Simulation summary

formula, symmetry, system, experiment, theory, remark, result
In8As7P, #216, -, -, r²SCAN + SOC, "The undoped crystal's own electrons and holes change the coefficient by 10 μV/K or more up to 10¹⁸ per cm³ at 300 K, up to 10¹⁹ at 600 K and up to 10¹⁹ at 900 K, and the second set's often at heavier doping and lower temperature too. Those values, of which some even have their sign reversed, hang on the gap, and on giving electrons and holes the same relaxation time. r2SCAN usually makes a gap too narrow. HSE06 gives these bands a gap of 0.47 eV", S_undoped(300 K) -213 μV/K; S_undoped(600 K) -122 μV/K; S_undoped(900 K) -94 μV/K
LiYMo2O8, P-1, -, -, r2SCAN meta-GGA, -, clamped-ion dielectric permittivity ε(∞) 3.70; ionic contribution to the dielectric constant 8.30; refraction index 1.92; Δn 0.108; reflectance in the transparent region below the gap 0.100; electronic part of the polarisability (αel) 17.6 Å³ per formula unit
Ca2CuIrN2 (calcium copper iridium nitride), #47, -, -, r2SCAN meta-GGA, -, elastic constant C11 515 GPa; elastic constant C12 57.6 GPa; elastic constant C13 42.6 GPa; elastic constant C22 218 GPa; elastic constant C23 53.8 GPa; elastic constant C33 131 GPa
CsRb2Tl3Br6, C2/m, -, -, r²SCAN+rVV10, -, Vzz(Cs) -2.35 ×10²¹ V/m²; η of the EFG at Cs 0.16; Cs quadrupolar coupling constant CQ (absolute value) 0.195 MHz; highest nuclear quadrupole resonance frequency of cesium 0.042 MHz; Vzz(Rb) -1.13 ×10²¹ V/m²; η of the EFG at Rb 0.10
Fr3TeS, #174, -, -, DFT (PBEsol), -, Debye temperature from elastic constants 94.20 K
intermetallic YPd2Al, #194, under biaxial strain of -1% in the (0001) plane, -, PBEsol+DMFT, -, highest long-lived on-site d-electron moment in the paramagnetic (PM) phase 0.000 μB; largest instantaneous d-shell moment m_inst 0.719 μB; quasiparticle mass enhancement 1.005
TaTiN (tantalum titanium nitride), #129, -, -, DFT-LDA, -, density of states within about 0.2 eV of the Fermi energy 0.901 states/eV per atom
Rb2Se3 (rubidium selenide), #36, -, volume = 34.02 Å³/atom (diffraction), r²SCAN+rVV10, -, average volume per atom 33.1 Å³ per atom
TbCl2F, #15, at 300 kelvin, -, r2SCAN meta-GGA, -, lattice thermal conductivity κL in the a direction 2.5 W/(m·K); lattice thermal conductivity along [010] 1.9 W/(m·K); LTC along the c-axis 2.9 W/(m·K)
Zr6VTe2 (zirconium vanadium telluride), #189, -, -, r2SCAN meta-GGA, -, G 50.2 GPa; Young's modulus E 130 GPa; Poisson ratio 0.30; ρ_calc 7.21 g/cm^3; incompressibility K 107 GPa; universal anisotropic index 0.41
TiMnCoGa, Pmmm, -, -, r2SCAN meta-GGA, -, interband contribution to ε2 at 3 eV 21; interband contribution to ε2 at 5 eV 9.6
Sc3MgPt4, P4/mmm, -, -, r2SCAN meta-GGA, "metallic, and in good metals electrons carry most of the heat", Pugh's ratio B/G 3.52; longitudinal wave velocity 4.18 km s⁻¹; sound velocity vT (shear mode) 1.90 km s⁻¹; average sound speed v_avg 2.14 km s⁻¹; Debye temperature (ΘD) 247 K; minimal lattice thermal conductivity (k_min) 0.67 W/(m·K)
MgZnSi2P4, I-4, -, -, r²SCAN + SOC, -, "a-axis Seebeck coefficient αa (undoped, T = 900 K) -403 μV/K; intrinsic Scc(900 K) -179 μV/K"
Zr3Te(100) deposited on cubic SrZrO3(100), -, -, -, r²SCAN+rVV10, this method failed a lab check: work of separation, work of separation 2.22 J/m^2
C3H9ClPb, #11, -, -, HSE06+BSE, -, exciton binding energy (lowest direct state) 1.090 eV; first bright exciton energy EX 4.090 eV; refractive index n at 589 nm with electron-hole interaction 1.862
C4H12N2O8SeU, #12, -, -, r²SCAN + SOC, -, spin-orbit-induced spin splitting in the valence band 0.00 meV; valence-band spin-splitting coefficient α 0.00 eV Å; spin-splitting energy ΔE (CB) 0.00 meV; CB spin-splitting coefficient α 0.00 eV Å
Sr2Ni4GaGe3 (strontium nickel gallium germanide), #115, -, -, r2SCAN meta-GGA, -, incompressibility 94 GPa
LaAlO3, I4/mcm, -, -, r2SCAN meta-GGA, -, magnetic moment 0.00 μ_B/atom
AlVO3 (aluminum vanadium oxide), #1, -, -, r²SCAN+U, -, E_hull 92 meV atom⁻¹; ρ_calc 4.07 g/cm^3
intermetallic Li2InAl, #51, (021) surface, -, r2SCAN meta-GGA, -, surface energy σ 0.70 J/m^2
Na4PbO4 (sodium lead oxide), #2, "Pb-on-Na antisite defect (PbNa), Wyckoff position 2i (0.24, 0.98, 0.57)", -, r²SCAN with HSE06 band edges, further charges may be stable, trap level Et − Ev (3+/2+) 0.75 eV; trap depth Ec − Et (3+/2+) 2.06 eV; trap level Et − Ev (2+/+) 0.94 eV; trap depth Ec − Et (2+/+) 1.88 eV; trap level Et − Ev (+/0) 2.71 eV; trap depth Ec − Et (+/0) 0.11 eV
intermetallic Ba5Sr3Au2, #72, -, -, r2SCAN meta-GGA, -, volume magnetization μ0M 0.001 T; degree of spin polarisation at the Fermi energy 0.0 %
anatase-type SnO2, -, -, "SnO2 (P42/mnm): electron mobility = 240 cm²/(V s) (approximate), electron mobility = 260 cm²/(V s) (approximate); SnO2 (phase not stated): electron mobility = 240 cm²/(V s) (single crystal, Hall mobility, highest value, PVT-grown, annealing study)", PBEsol on HSE06 bands + SOC, -, "300 K electron mobility averaged over x, y and z 361.1 cm2/V·s; mobility of electrons within the basal plane at T = 300 K 331.5 cm2/V·s; μn (∥ c, T = 300 K) 420.2 cm2/V·s"
AgNbS3 (silver niobium sulfide), #63, -, -, r2SCAN meta-GGA, -, Pugh's ratio B/G 2.45; longitudinal wave velocity 5.09 km s⁻¹; sound velocity vT (shear mode) 2.62 km s⁻¹; average sound speed v_avg 2.93 km s⁻¹; Debye temperature (ΘD) 329 K; minimal lattice thermal conductivity (k_min) 0.82 W/(m·K)